The electron affinity of the Na atom is 0.55 eV.

The electron affinity of Mg is not positive, as its atom forms no stable anion.

What is the electron affinity of Al? It is 0.43 eV.

Si has an electron affinity of 1.39 eV.